DFT-PBEsol gives WSi2C3 (I-4m2) a bulk modulus B of 226 GPa.

DFT-r2SCAN predicts that rhombohedral KCd4Bi3 (#166) has a bulk modulus B of 26 GPa.

DFT-r2SCAN predicts that tetragonal ScFe4P2 (#136) has a bulk modulus B of 130 GPa.

DFT-r2SCAN predicts that monoclinic GaAl(BO3)2 (#5) has a bulk modulus B of 221 GPa.

DFT-PBE predicts that β-palladium monohydride has a bulk modulus B of 175 GPa. When it is measured, the bulk modulus is 159 GPa (X-ray diffraction to 100 GPa).

DFT (LDA) gives Sn3Si5 (P-4m2) a bulk modulus B of 71 GPa.

MACE-MPA-0 (machine-learned potential) predicts that WNb3 (P4/mmm) has a bulk modulus B of 206 GPa.

DFT-PBEsol gives monoclinic Mg6Sb3As (#8) a bulk modulus B of 47 GPa.

DFT-PBE predicts that rock-salt barium sulphide (#225) has a bulk modulus B of 42 GPa. Experiment gives BaS (Fm-3m) a bulk modulus of 55.6 GPa.

DFT-PBE predicts that hexagonal ScIr3 (#194) has a bulk modulus B of 238 GPa.

DFT-PBEsol gives trigonal TiSi3C4 (#156) a bulk modulus B of 204 GPa.

DFT-PBEsol gives cubic V2WMo (#225) a bulk modulus B of 254 GPa.

DFT-r2SCAN predicts that cubic perovskite caesium cadmium bromide has a bulk modulus B of 29 GPa.

DFT-r2SCAN predicts that rhombohedral LuAl3O6 (#146) has a bulk modulus B of 210 GPa.

DFT-PBEsol gives rhombohedral Ba3Al3Si2GeH3 (#146) a bulk modulus B of 53 GPa.

DFT-PBEsol gives Ag3Pd (Pm-3m) a bulk modulus B of 137 GPa.

PET-OMAD-S (machine-learned potential) predicts that orthorhombic Rb6TeSe2 (#71) has a bulk modulus B of 14 GPa.

DFT-PBEsol gives tetragonal HfTi2C3 (#139) a bulk modulus B of 256 GPa.

DFT (LDA) predicts that cubic Si3C5 (#215) has a bulk modulus B of 259 GPa.

DFT-PBEsol gives cubic TaWMoAl (#216) a bulk modulus B of 225 GPa.

DFT-r2SCAN predicts that orthorhombic Pt2Zn3Al (#65) has a bulk modulus B of 128 GPa.

r2SCAN+U predicts that cubic Y3Co3Fe2O12 (#230) has a bulk modulus B of 165 GPa.

GFN1-xTB (tight binding) predicts that cubic InB3N4 (#215) has a bulk modulus B of 249 GPa.

DFT-r2SCAN predicts that hexagonal Li2Y3CuGe3 (#187) has a bulk modulus B of 74 GPa.

DFT-PBEsol gives L12 NbIr3 a bulk modulus B of 349 GPa.

DFT-r2SCAN predicts that cubic TaNb (#221) has a bulk modulus B of 189 GPa.

DFT-r2SCAN gives orthorhombic LuNiP (#62) a bulk modulus B of 145 GPa.

DFT-r2SCAN predicts that orthorhombic antimony(III) sulfide has a bulk modulus B of 21 GPa. Experiment gives it a bulk modulus of 27.2 GPa (300 K, synchrotron powder XRD).

DFT-PBEsol gives 3R-copper(I) aluminate a bulk modulus B of 182 GPa. When it is measured, the bulk modulus is 200 GPa (high-pressure X-ray diffraction).

DFT-PBEsol gives hexagonal BaAuSb (#194) a bulk modulus B of 52 GPa.

PET-OMAD-S (machine-learned potential) predicts that B2 ScCu (Pm-3m) has a bulk modulus B of 90 GPa.

DFT-PBEsol predicts that tetragonal Si2GeSn (#115) ((001) in-plane biaxial strain of -1%) has a bulk modulus B of 74 GPa.